Simulation summary

Q: What does PBEsol give for TaTi₂ZrN₄ (P4mm)?
A: The volume is 10.3 Å³ per atom.

Q: What does r2SCAN+rVV10 give for SnRbAs (P6₃mc)?
A: The volume is 33.3 Å³ per atom.

Q: What does r2SCAN give for Na2Sr2PbO5 (P-1)?
A: The volume is 15.2 Å³ per atom.

Task: estimate the r2SCAN result for MgNaBO₃ (C2/m).
Answer: volume 9.9 Å³ per atom
When MgNaBO3 (C2/c) is measured, the volume is 10.02 Å³/atom (295 K, diffraction).

Q: What does PET-OMAD-S (machine-learned potential) give for Li2CN2 (I4/mmm) (-1% uniaxial strain along [001])?
A: The volume is 11.6 Å³ per atom.
Measurements on unstrained Li2CN2 (I4/mmm) find a volume of 11.78 Å³/atom (diffraction).

Q: What does r2SCAN+rVV10 give for PtSnTe (Pca21)?
A: The volume is 23.1 Å³ per atom.

Task: estimate the r2SCAN+rVV10 result for stannous monofluorophosphate (Pnma).
Answer: volume 15.7 Å³ per atom
In experiments on SnPO3F (P21/c), the volume is 14.88 Å³/atom (diffraction).

Q: What does r2SCAN+rVV10 give for alpha-B (R-3m) (-1% biaxial strain in the (0001) plane)?
A: The volume is 7.1 Å³ per atom.
When unstrained B (R-3m) is measured, the volume is 7.32 Å³/atom (diffraction).

Q: What does PBE give for ZrCoBi (F-43m)?
A: The volume is 20.1 Å³ per atom.

Task: estimate the r2SCAN result for V6Ge2B (P-62m).
Answer: volume 12.8 Å³ per atom

Task: estimate the r2SCAN+D4 result for ThLa₂O₄I₂ (I4/mmm).
Answer: volume 22.5 Å³ per atom

Task: estimate the r2SCAN+rVV10 result for TaAgSe₂ (P6₃mc).
Answer: volume 20.2 Å³ per atom